crystal  space group  system  theory  remark  result  expt.
La-Ni-Zn compound La<sub>5</sub>NiZn<sub>2</sub>  Pbam  -  r²SCAN  -  optical reflectivity R at 450 nm 54 %; optical reflectivity R at 550 nm 62 %; optical reflectivity R at 633 nm 60 %; optical reflectivity R at 650 nm 61 %  -
potassium neodymium niobium oxide (KNd<sub>2</sub>NbO<sub>6</sub>)  C2/m  -  r²SCAN  -  Nb quadrupolar coupling constant C<sub>Q</sub> (absolute value) 69.1 MHz; highest nuclear quadrupole resonance frequency of niobium 11.5 MHz  -
Cu<sub>3</sub>P<sub>4</sub>S<sub>3</sub>Br<sub>3</sub>  Pnma  V<sub>S</sub> center, 4c lattice site at (0.44, 0.25, 0.38) in reduced coordinates  DD-RSH-CAM  -  (0/-) acceptor level above the valence band 2.80 eV; (0/-) acceptor level below the conduction band 0.87 eV; (-/2-) double acceptor level above the valence band 3.43 eV; (-/2-) double acceptor level below the conduction band 0.24 eV  -
Na<sub>3</sub>Mo(PO<sub>4</sub>)<sub>2</sub>  P-3m1  -  r²SCAN+U shifted to the HSE06 gap  -  n(0) 1.73; electronic dielectric constant 2.98; index of refraction at 589 nm 1.76; optical birefringence (λ → ∞) 0.019; birefringence (λ = 589 nm) 0.019; V<sub>d</sub> 33  -
KLa<sub>5</sub>C<sub>2</sub>Cl<sub>10</sub>  P2<sub>1</sub>/c  -  r²SCAN+rVV10  -  average volume per atom 26 A^3/atom  volume 26.64 Å³/atom (diffraction)
strontium cadmium oxide (SrCd<sub>3</sub>O<sub>4</sub>)  Cmmm  -  r²SCAN shifted to the HSE06 gap  -  refractive index for 589 nm light polarised parallel to the a-axis 2.38; refractive index n<sub>b</sub> at 589 nm 2.37; real part of the refractive index for E ∥ c at 589 nm 2.36  -
barium yttrium silver fluoride (BaYAgF<sub>6</sub>)  P-31c  -  r²SCAN  -  hull distance 131 meV atom⁻¹; E<sub>coh</sub> per atom 5.13 eV/atom; ρ 4.27 g/cm^3  -
PoS<sub>2</sub>  P-3m1  -  HSE06+D3  -  magnetic moment per atom 0.0 Bohr magnetons per atom  -
calcium magnesium phosphide (Ca<sub>6</sub>Mg<sub>2</sub>P)  Fm-3m  -  r²SCAN  -  number of electrons per f.u. not assigned to any atom 0.86  -
Mn-Co-Sn compound Mn<sub>2</sub>CoSn  Imm2  Y as a dilute alloying solute  r²SCAN  it replaces Co  dissolution enthalpy under solute-saturated conditions 2.21 eV; relaxation volume ΔV<sub>rel</sub> 22.9 Å³ per solute atom; solute magnetic moment 0.2 μ_B  -
a-Ti<sub>0.6</sub>Ga<sub>0.4</sub>O<sub>1.8</sub>–GaN interface  -  -  r²SCAN with hybrid band edges  a learned potential made the glass; this method failed a lab check: barrier for electrons  conduction band discontinuity (insulator relative to the semiconductor) 1.04 eV  -
CdMoF6  R-3  +1.6% biaxial strain in the (0001) plane  r²SCAN  -  lattice parameter a 5.303 Å; lattice parameter c 14.83 Å; ρ 4.445 g/cm^3; mean nearest-neighbour distance 1.994 Å; d<sub>min</sub>(Mo–first shell) 1.960 Å; maximum first-shell Mo–neighbour separation r<sub>max</sub> 1.960 Å  -
In<sub>4</sub>Al<sub>3</sub>P<sub>5</sub>Sb<sub>2</sub>  Cm  Ga<sub>Al</sub> center (site 3 of 3), 16.7% Ga doping  HSE  -  calculated widest band gap in the vicinity of the Fermi level 1.177 eV; calculated HOMO-LUMO gap 1.177 eV  -
Ir-Au-In compound IrAuIn<sub>2</sub>  Fm-3m  -  BEEF-vdW  -  wavenumber of the lowest-lying optical phonon at the Brillouin zone centre (negative if imaginary) 56.68 cm-1  -
aluminum chromium fluoride (AlCrF<sub>6</sub>)  R-3  T = 300 K  r²SCAN+U  -  ω at 50% κ<sub>ph</sub> accumulation 102 cm-1; ω at 90% κ<sub>ph</sub> accumulation 297 cm-1  -
SnB2O3F2  P31m  O vacancy, in the growth that favours it most  r²SCAN+rVV10 with HSE06 band edges  further charges may be stable  ΔE<sub>f</sub>(q = +2) with the Fermi energy at the VBM -2.39 eV; ΔE<sub>f</sub>(q = +1) with the Fermi energy at the VBM 0.53 eV; ΔE<sub>f</sub>(q = 0) with the Fermi energy at the VBM 3.04 eV; ΔE<sub>f</sub>(q = -1) with the Fermi energy at the VBM 7.88 eV; ΔE<sub>f</sub>(q = -2) with the Fermi energy at the VBM 12.18 eV  -